{"formula": "palladium diselenide (PdSe2)", "sg": "Pnnm", "case": "keeping the NiSe2 lattice", "xc": "r2SCAN meta-GGA", "DOS near EF (about ±0.2 eV) [states/eV per atom]": 0.519}
{"formula": "Hf2GaN", "sg": "P63/mmc", "xc": "PET-MAD-S 1.6 (machine-learned potential)", "elastic constant C44 [GPa]": 123.5, "Poisson's ratio (Hill)": 0.209, "speed of sound (longitudinal, polycrystalline) [km/s]": 5.029, "S-wave velocity of the polycrystalline material [km/s]": 3.049, "Debye temperature from elastic constants [K]": 402.5}
{"formula": "GeRuS", "sg": "Pmn21", "case": "holes", "xc": "r2SCAN with spin–orbit coupling", "remark": "The undoped crystal's own electrons and holes change the coefficient by 10 μV/K or more up to 10¹⁸ per cm³ at 600 K and up to 10¹⁹ at 900 K, and the second set's often at heavier doping and lower temperature too. Those values, of which some even have their sign reversed, hang on the gap, and on giving electrons and holes the same relaxation time. r2SCAN usually makes a gap too narrow. HSE06 gives these bands a gap of 1.34 eV", "S (300 K, doping 1e+18 cm⁻³) [μV/K]": 558, "S (300 K, doping 1e+19 cm⁻³) [μV/K]": 363, "S (300 K, doping 1e+20 cm⁻³) [μV/K]": 188, "S (300 K, doping 1e+21 cm⁻³) [μV/K]": 59}
{"formula": "tetragonal thallium indium ditelluride", "sg": "I4/mcm", "measured": "volume 32.38 Å³/atom (diffraction)", "xc": "HSE06 hybrid DFT", "cell volume per atom [A^3/atom]": 33.9}
{"formula": "Fe3CoPt4Ni4", "sg": "Pmm2", "xc": "EAM (force field)", "remark": "without LO-TO splitting", "top zone-centre optical mode [1/cm]": 270}
{"formula": "CrRuRhSi", "sg": "F-43m", "case": "99Ru Mössbauer spectrum", "xc": "r2SCAN meta-GGA", "Ru isomer shift relative to Ru metal [mm/s]": -0.38, "electric field gradient asymmetry η at the ruthenium nucleus": 0.00}
{"formula": "K2Pb2O3", "sg": "I213", "case": "Sn substituting for Pb, 1 in 8", "xc": "RS-DDH", "calculated largest eigenvalue gap in the neighborhood of the Fermi level [eV]": 2.682, "calculated E_LUMO − E_HOMO [eV]": 2.682}
{"formula": "Mg3Sc4S8", "sg": "C2/m", "xc": "r2SCAN meta-GGA", "reflectance dip wavelength [nm]": 660, "R at the reflectance dip [%]": 8}
{"formula": "Sr6MgPd", "sg": "Amm2", "xc": "r2SCAN meta-GGA", "magnetization M [μB per atom]": 0.01}
{"formula": "C10H26Cl2MgN6O8", "sg": "P-1", "xc": "r2SCAN with spin–orbit coupling", "valence-band spin splitting [meV]": 0.00, "valence-band spin-splitting coefficient α [eV Å]": 0.00, "spin-splitting energy ΔE (CB) [meV]": 0.00, "conduction band spin splitting parameter αc [eV Å]": 0.00}
{"formula": "Fe5Co2", "sg": "I4/mmm", "xc": "r2SCAN with spin–orbit coupling", "magnetization due to electron spin [T]": 2.49}
{"formula": "ScCr(BO3)2", "sg": "R-3", "xc": "r2SCAN+U", "magnetization M [μB per atom]": 0.30}
{"formula": "zinc nitride fluoride (Zn2NF)", "sg": "I-42d", "xc": "r2SCAN meta-GGA", "remark": "without LO-TO splitting", "top zone-centre optical mode [1/cm]": 721}
{"formula": "silver indium tungstate (AgInW2O8)", "sg": "P2/c", "case": "(100) face, a half-occupied layer of Ag termination above O", "xc": "r2SCAN meta-GGA", "isotropic part of the surface stress tensor (positive for tension) [N/m]": -0.8}
{"formula": "Ba3Sn2P4", "sg": "P21/c", "xc": "r2SCAN+rVV10", "calculated minimum direct energy gap [eV]": 1.05, "calculated band gap including spin-orbit coupling [eV]": 0.96}
{"formula": "AlH2P3O10·2H2O", "sg": "P2/c", "xc": "r2SCAN+rVV10", "percentage change in lattice constant a for a volume change of 1%": 0.57, "relative change in lattice constant b (%) for a volume expansion of 1%": 0.26, "relative change in cell parameter c (%) for a relative volume change of 1%": 0.15}
{"formula": "Ca3ZrSi2O9", "sg": "P21/c", "xc": "r2SCAN meta-GGA", "Vzz(Zr) [×10²¹ V/m²]": 11.3, "electric field gradient asymmetry η at the zirconium nucleus": 0.53, "abs(CQ) for Zr [MHz]": 48.2, "Zr NQR frequency ν_NQR (highest line) [MHz]": 13.8}
{"formula": "Sr2La2Mn4O11", "sg": "I4/mmm", "xc": "r2SCAN+U", "4d-projected local density of states at the Fermi level per eV per strontium atom": 0.002, "5d-projected local density of states at the Fermi level per eV per lanthanum atom": 0.001, "4f-projected local density of states at the Fermi level per eV per lanthanum atom": 0.001, "3d-projected local density of states at the Fermi level per eV per manganese atom": 0.16, "2p-projected local density of states at the Fermi level per eV per oxygen atom": 0.047}
{"formula": "C34H26O4", "sg": "P-1", "xc": "r2SCAN+rVV10", "first-neighbor distance r(C–H) [Å]": 1.08, "C–C nearest-neighbor distance [Å]": 1.22, "first-neighbor distance r(C–O) [Å]": 1.22}
{"formula": "NbV3O8", "sg": "Cm", "xc": "HSE06 hybrid DFT", "calculated minimum direct energy gap [eV]": 2.28}
{"formula": "monoclinic copper germanium sulfide", "xc": "r2SCAN meta-GGA", "mh* (4° from c*) [m0]": 0.29, "hole effective mass along b [m0]": 1.5, "effective mass of holes at 4° to the a-axis [m0]": 2.5}
{"formula": "Li8ThSe6", "sg": "R-3", "xc": "r2SCAN meta-GGA", "me* in the ab plane [m0]": 1.1, "c-axis electron effective mass [m0]": 2.0}
{"formula": "Fr2KV3F12", "sg": "R-3", "xc": "r2SCAN+U", "on-site magnetic moment m_V [μB]": 1.51}
{"formula": "NbMnGa", "sg": "Imma", "xc": "r2SCAN meta-GGA", "C11 [GPa]": 282, "C12 [GPa]": 62.6, "C13 [GPa]": 72.8, "C22 [GPa]": 284, "C23 [GPa]": 81.0, "C33 [GPa]": 284}